formula & space group & functional & V/N [Å³/atom] & lab value \\
\hline
GeTeZr & I4/mmm, tetragonal & r2SCAN meta-GGA & 26.9 & GeTeZr (P4/nmm): volume = 21.42 Å³/atom (diffraction) \\
Ti & Fm-3m, cubic & SevenNet-l3i5 (machine-learned potential) & 17.3 & Ti (P63/mmc): volume = 17.64 Å³/atom (diffraction) \\
PdTeSe & P3m1 & optB86b-vdW & 22.1 & - \\
Rb2NaLuF6 & C2/m & r2SCAN meta-GGA & 16.8 & - \\